Simulation summary

With r2SCAN+rVV10, we obtain for cubic perovskite CaCsCl3 a centre of the filled Cs p states of -5.86 eV and a height of the Cl p band's lower edge above the Cs p band's upper edge of 4.01 eV.
Calculations on NaGeNbO5 in C2/c with r2SCAN yield a formation energy of -2.40 eV/atom.
Calculations on ordered Si0.5Ge0.5 in Pmma (-0.5% equibiaxial strain in (001)) with r2SCAN yield a lattice constant a of 3.901 Å, a lattice constant b of 3.906 Å, a lattice constant c of 5.563 Å, a density of 3.945 g/cm³, a mean distance to the nearest neighbour of 2.379 Å and a shortest distance from Si to its first shell of neighbours of 2.363 Å.
Calculations on FeMg2H6 in Fm-3m with r2SCAN yield a magnetic moment of 0.00 μB/atom.
With a Pourbaix diagram (r2SCAN, with tabulated energies of ions and oxides), we obtain for PtNb in P4/mmm (pH: 7) a driving force to decompose in water at pH 7 and 1.23 V of 4.33 eV per atom, a share of its atoms other than O and H that dissolve or leave as gas at pH 7 and 1.23 V of 0.0 % and a volume of the solids with oxygen that it turns into at pH 7 and 1.23 V, over its own of 2.3.
With PBEsol, we obtain for Mo3Ta in Cmmm a density of 12.27 g/cm³, a mean distance to the nearest neighbour of 2.703 Å, a lattice constant a of 3.164 Å, a lattice constant b of 4.508 Å, a lattice constant c of 8.897 Å and a mean distance from the Mo site to its 8 nearest neighbours of 2.735 Å.
Calculations on a two-dimensional crystal of WSSe in P-3m1 (1 layer thick) with r2SCAN+rVV10 (remark: doubtful: it includes the strain energy of another functional's geometry) yield a formation energy of -0.71 eV/atom.
With r2SCAN+rVV10, we obtain for GaInBaO4 in Pnma a volume of 12.9 Å³/atom.
Calculations on InTiNbO6 in P42nm with evGW0 yield a computed band gap of 3.99 eV.
With r2SCAN, we obtain for LaP5 in P21/m a computed least direct gap of 0.92 eV.
Calculations on Mg5Li2B4N8 in I222 with r2SCAN yield a density of 1.84 g/cm³, an energy above competing phases of 58 meV/atom and a cohesive energy of 4.98 eV/atom.
With rev-vdW-DF2, we obtain for a two-dimensional crystal of BAs in P63/mmc (layer count 3) a cleavage energy of 0.36 J/m2.
With r2SCAN, we obtain for Ni2VNbB2 in P21/m a density of 7.68 g/cm³, a cohesive energy of 6.05 eV/atom and a states at Fermi level of 0.16 per eV per atom.
Calculations on MgN6 in Fd-3m with r2SCAN yield a computed band gap of 4.99 eV.
With r2SCAN, we obtain for As2Te2S in R-3m (temperature: 600, doping: 20) a peak power factor with holes at 600 K for 10 fs of 81.9 μW/(cm K²), a peak power factor with holes at 600 K for 10 fs along the best axis of 104.3 μW/(cm K²) and a ratio of the best axis's peak power factor with holes at 600 K to the worst axis's at that doping of 2.6.
Calculations on Al4P3As in P-4m2 with HSE06@PBE yield a computed smallest direct gap of 2.195 eV.
Calculations on vacancy-ordered double perovskite PtCs2Cl6 in Fm-3m with r2SCAN with spin-orbit coupling yield a band gap with spin-orbit coupling in r2SCAN of 2.04 eV. Experimentally, PtCs2Cl6 (Fm-3m) has an optical gap of 2.16 eV (powder).
Calculations on NiVB2 in Pnma with r2SCAN yield a density of 6.34 g/cm³, a cohesive energy of 5.89 eV/atom and a states at Fermi level of 0.569 per eV per atom.
Calculations on VHfGe2 in P4/mmm with PBEsol (remark: not the ground state) yield an elastic constant C12 of 160.4 GPa, an elastic constant C13 of 32.97 GPa, an elastic constant C33 of 285.5 GPa, an elastic constant C44 of 11.72 GPa, a largest spin moment on one atom of 0.566 μB and a Drude plasma energy (mean over directions) of 3.325 eV.
With r2SCAN, we obtain for Th2SnO2 in I4/mmm a formation energy of -2.76 eV/atom.
Calculations on InP (+1.5% equibiaxial strain in (111)) with PBEsol yield a shear modulus (Hill average) of 32.17 GPa, a Young's modulus (Hill average) of 82.00 GPa, an energy relative to the unstrained cell of 4.565 meV/atom, a mean in-plane stress, positive in tension of 1.956 GPa and a Poisson's ratio (Hill average) of 0.275. As measured, InP (zincblende, F-43m) has a Poisson's ratio of 0.37 (single crystal, 300 K, stress and strain within (111) plane, derived from measured elastic constants, ultrasound velocity). As measured, unstrained InP (F-43m) has a shear modulus of 34.3 GPa (isotropic average of measured elastic constants) and a Young's modulus of 86 GPa.
With r2SCAN, we obtain for Cd6Ba2Li11 in R-3m a density of 3.81 g/cm³ and a cohesive energy of 1.65 eV/atom.
With PBE, we obtain for ordered NiGa0.5Al0.5 in P4/mmm ((110) biaxial strain, ε∥ = +2%, ε⊥ = 0) a mean distance to the nearest neighbour of 2.550 Å, a shortest distance from Ga to its first shell of neighbours of 2.550 Å and a longest distance from Ga to its first shell of neighbours of 2.550 Å.
Calculations on rutile HfO2 in P42/mnm (-3% uniaxial strain along [100]) with WC yield a computed smallest direct gap of 3.884 eV. Experiment gives unstrained HfO2 (monoclinic, P21/c) a smallest direct gap of 5.61 eV (powder, 300 K, diffuse reflectance).
Calculations on a (111)-oriented surface of Cu (16.8 Å thick film) with PW91 yield a density of states within about 0.2 eV of the Fermi level of 0.322 states/eV per atom.
With PBEsol, we obtain for B2AsSb in R3m (-1.5% [0001] uniaxial strain) a mean transverse strain of 0.199 %.
With HSE06, we obtain for CaMgTe2 in I-42d a computed least direct gap of 3.56 eV.
With r2SCAN+rVV10, we obtain for Na2KRb3P2 in P3m1 a volume of 32.3 Å³/atom.
Calculations on ordered Mg0.75Zn0.25 in Cmcm with r2SCAN yield a width of the hyperbolic range of photon energy of 0.00 eV, a chroma C* of 1, a lightness L* of 95, a redness a* of 0.00, a yellowness b* of -1 and a least plasma energy over polarisations of 6.02 eV.
Calculations on ordered Mg0.5Zn0.5S in P-4m2 with PET-MAD-S 1.6 (machine-learned potential) yield an energy of mixing from ZnS and MgS in the F-43m structure of 13.82 meV/atom.
Calculations on ZnNdSbO in P4/nmm with self-consistent phonons (a learned potential corrected by r2SCAN, on DFT's structure as the potential relaxed it when warm) yield a vibrational free energy at 300 K by SCPH in a potential corrected to r2SCAN of -24.5 meV per atom, an anharmonicity σ at 300 K by SCPH in a potential corrected to r2SCAN of 0.25 and an anharmonicity σ, without zero-point motion, at 300 K by SCPH in a potential corrected to r2SCAN of 0.25.
Calculations on CoTlCl3 in Pm-3m with r2SCAN+U+rVV10 yield a magnetic moment of 0.00 μB/atom.